First-principles data

r2SCAN+rVV10 run on CsCuAmS3 [Cmcm] finished: states at the Fermi level per eV per atom of its element (Cu 3d) = 0.31, states at the Fermi level per eV per atom of its element (Am 6d) = 0.077, states at the Fermi level per eV per atom of its element (Am 5f) = 1.14, states at the Fermi level per eV per atom of its element (S 3p) = 0.28
r²SCAN run on Ti2InC [P63/mmc] finished: highest phonon energy = 81 meV
r2SCAN+U run on MgInVO4 [P4122], at 600 K finished: median free path (heat carriers) = 49 nm, median speed (heat carriers) = 3.5 km/s, median lifetime (heat carriers) = 12 ps
r2SCAN+rVV10 run on AgCuZnSnTe4(102) slab [I-4] (remark: may be polar) finished: surface energy = 0.5 J/m²
r2SCAN+rVV10 run on TlUBr6 [Cc] finished: energy above hull = 0.0 meV/atom, cohesive energy = 3.48 eV/atom, density = 5.13 g/cm³, formation energy with spin-orbit coupling = -1.313 eV/atom
r²SCAN run on CuAgAu4Zn2 [R-3m] finished: elastic constant (C11) = 190 GPa, elastic constant (C12) = 122 GPa, elastic constant (C13) = 104 GPa, elastic constant (C33) = 180 GPa, elastic constant (C44) = 17.3 GPa, elastic constant (C14) = -21.6 GPa
r²SCAN run on ScTaSn [P4/nmm] finished: quadrupole coupling size (Ta) = 788 MHz, highest NQR line (Ta) = 169 MHz, field gradient Vzz (Sn) = -3.78 ×10²¹ V/m², field gradient's asymmetry (Sn) = 0.00
r²SCAN run on Cs2Sr(TeO3)2 [R-3m] finished: nearest neighbours (Te–O) = 1.86 Å, nearest neighbours (Sr–O) = 2.54 Å, nearest neighbours (Cs–O) = 3.14 Å
r²SCAN run on NaCl-type gallium telluride (remark: without LO-TO splitting) finished: highest zone-center phonon frequency = 73 cm⁻¹ [expt.: GaTe (C2/m): highest zone-centre phonon 284 cm⁻¹ (Raman scattering)]
HSE06+D3 run on arsenic dioxide (AsO2) [Pnma], 2D sheet, 2-layer-thick film finished: cleavage energy = 0.8 J/m²
r²SCAN run on LaFeAl3 [Pm-3m] finished: field gradient Vzz (La) = -0.96 ×10²¹ V/m², field gradient's asymmetry (La) = 0.00, quadrupole coupling size (La) = 4.78 MHz, highest NQR line (La) = 1.02 MHz, field gradient Vzz (Fe) = 0.38 ×10²¹ V/m², field gradient's asymmetry (Fe) = 0.00
r²SCAN run on BaMg3Au2 [P6/mmm] finished: shear modulus = 22.5 GPa, Young's modulus = 58.8 GPa, Poisson ratio = 0.31, density = 6.85 g/cm³, hydrostatic bulk modulus = 50.6 GPa, universal anisotropy index = 0.18